DFT results

Within vdW-DF3-opt2, TlBiO3 (R-3) is found to have a net spin moment of 0.00 μB per atom.
CdCrRh4Ga2 (P4/mmm, tetragonal) was studied in HSE06, where its net spin moment equals 0.00 μB per atom.
Within r²SCAN, AlV2O4 (Cmmm, orthorhombic) is found to have a net spin moment of 0.00 μB per atom.
Within OFR2, AlB2-type MnB2 (P6/mmm, hexagonal) (+3.38% shear, axes [1-100] and [0001]) is found to have a net spin moment of 0.00 μB per atom. In the lab, unstrained MnB2 (AlB2 type, P6/mmm) shows a saturation moment per atom of 0.0633 μB.
Within r²SCAN, ZrTiN (C2/m, monoclinic) is found to have a net spin moment of 0.09 μB per atom.
Within r²SCAN, ReRu2IrSi6 (Pbcn) is found to have a net spin moment of 0.00 μB per atom.
Ba3Nb4O12 (Im-3m, cubic) was studied in r²SCAN, where its net spin moment equals 0.00 μB per atom.
Na2Np2HfS6 (C2/m, monoclinic) was studied in r²SCAN, where its net spin moment equals 0.73 μB per atom.
Within r²SCAN, BaRuO4 (P2_1/c, monoclinic) is found to have a net spin moment of 0.00 μB per atom.
Within r2SCANh, rutile-type MnF2 (remark: in its own antiferromagnetic order) is found to have a net spin moment of 0.00 μB per atom.
Fe2Te4O11 (P21/c) was studied in r2SCAN+U, where its net spin moment equals 0.00 μB per atom.
GdScB4 (P6/mmm, hexagonal) was studied in r²SCAN, where its net spin moment equals 1.23 μB per atom.
Na3MnSiO4(CO3) (P2_1/m, monoclinic) was studied in r2SCAN+U, where its net spin moment equals 0.00 μB per atom.
MnCu4Au5 (P4/mmm) was studied in r²SCAN, where its net spin moment equals 0.44 μB per atom.
Li2YCuP2 (P3m1, trigonal) was studied in r²SCAN, where its net spin moment equals 0.00 μB per atom.
La3Y3Si4 (Amm2, orthorhombic) was studied in r²SCAN, where its net spin moment equals 0.11 μB per atom.
Within r2SCAN+rVV10, HgZnGeS4 (I-4, tetragonal) is found to have a net spin moment of 0.00 μB per atom.
Li18Cd11Sn9SbHS39 (P1) was studied in r²SCAN, where its net spin moment equals 0.00 μB per atom.
Within SCAN+rVV10, Fe5Pt2PdNi2 (P4/mmm, tetragonal) is found to have a net spin moment of 1.74 μB per atom.
LiBTe2 (I-42d, tetragonal) was studied in HSE06+D3, where its net spin moment equals 0.00 μB per atom.
A 2D sheet of VMn3Te8 (R-3m, rhombohedral) (2-layer) was studied in r²SCAN, where its net spin moment equals 0.89 μB per atom.
Within WC, HfCr4In3 (P4/mmm) is found to have a net spin moment of 1.25 μB per atom.
Ti5TaNb6 (Cmmm, orthorhombic) was studied in r²SCAN, where its net spin moment equals 0.00 μB per atom.
K3Pu3SbS8 (R-3m, rhombohedral) was studied in r2SCAN+rVV10, where its net spin moment equals 0.93 μB per atom.
Within r²SCAN, Be11CN6 (R3, rhombohedral) is found to have a net spin moment of 0.00 μB per atom.
Within r²SCAN, Cs4Hf3O7(O2) (P2_1/m, monoclinic) is found to have a net spin moment of 0.00 μB per atom.
CsH2PO3 (P2_1/c, monoclinic) was studied in r²SCAN, where its net spin moment equals 0.00 μB per atom.
WMn3Ni12 (P4/mmm, tetragonal) was studied in r²SCAN, where its net spin moment equals 0.00 μB per atom.
Within r2SCAN0, GdPd3 (Pm-3m, cubic) is found to have a net spin moment of 1.77 μB per atom. Experimentally, it has a saturation moment per atom of 1.75 μB (cubic AuCu3 type, 1.8 K, isothermal magnetisation).
Sc3FeGe3 (C2/m, monoclinic) was studied in r²SCAN, where its net spin moment equals 0.00 μB per atom.
YMgIr (Pnma, orthorhombic) was studied in r²SCAN, where its net spin moment equals 0.00 μB per atom.
Within r2SCAN+rVV10, NaMn3S6 (P-3m1) is found to have a net spin moment of 1.00 μB per atom.